r2SCAN+rVV10 predicts that Cu3MnRbAs2 in #62 has a volume of 19.1 Å3/atom.
DFT-PBE gives Ti2ZrO6 in #136 a volume of 11.4 Å3/atom.
DFT-r2SCAN predicts that CoPrSi in #129 has a volume of 19.5 Å3/atom.
As measured, Na2S2 (R-3m) has a volume of 26.23 Å³/atom (diffraction). DFT-r2SCAN gives beta-sodium disulfide a volume of 22.0 Å3/atom.
SevenNet-l3i5+D3(BJ) (machine-learned potential) predicts that Al2YScN4 in #99 has a volume of 10.9 Å3/atom.
Experiment gives SnNi3 (Pm-3m) a volume of 13.03 Å³/atom (diffraction). PET-OMAD-S (machine-learned potential) predicts that Cu3Au-type SnNi3 has a volume of 12.4 Å3/atom.
DFT-PBEsol predicts that GaLiAs in #194 has a volume of 16.9 Å3/atom.
DFT-r2SCAN predicts that ordered K0.5Li0.5N3 in #140 has a volume of 15.3 Å3/atom.
DFT-r2SCAN predicts that Mg2Li5N3 in #166 has a volume of 10.4 Å3/atom.
DFT-r2SCAN gives Pd6La2B in #123 a volume of 17.6 Å3/atom.
DFT-r2SCAN predicts that Mn5Fe13Ga7Ge3 in Pmm2 has a volume of 12.8 Å3/atom.
Experimentally, CaO (Fm-3m) has a volume of 13.97 Å³/atom (293 K, diffraction). DFT-PBEsol gives rock-salt quicklime a volume of 13.6 Å3/atom.
DFT (LDA) gives B2NP in #115 (-0.5% uniaxial strain parallel to [001]) a volume of 8.5 Å3/atom.
PBEsol+D3(BJ) gives Al3NP2 in P3m1 (+1.6% biaxial strain in the (11-20) plane) a volume of 17.0 Å3/atom.
Experiment gives Mo2Zr (Fd-3m) a volume of 17.92 Å³/atom (diffraction). WC predicts that cubic Laves phase Mo2Zr has a volume of 17.9 Å3/atom.
DFT-HSE06 gives ordered Sn0.5Si0.5O2 in #63 a volume of 11.8 Å3/atom.
r2SCAN+rVV10 gives LaThPSe3 in P21/m a volume of 24.6 Å3/atom.
DFT-r2SCAN predicts that BeScAsSe in #156 has a volume of 19.2 Å3/atom.
PET-OMAD-S (machine-learned potential) predicts that NaN3 in R-3m (at 3 GPa) has a volume of 13.1 Å3/atom.
DFT-r2SCAN gives Ga2Pd3Ba in #191 a volume of 19.3 Å3/atom.
DFT-r2SCAN gives Bi2Mn3 in #72 a volume of 23.2 Å3/atom.
DFT-r2SCAN predicts that CaBaB4O8 in #5 has a volume of 12.5 Å3/atom.
DFT-r2SCAN gives Ti5SiAs2 in #140 a volume of 15.3 Å3/atom.
r2SCAN+rVV10 gives Na2SbAsS4 in #4 a volume of 22.9 Å3/atom.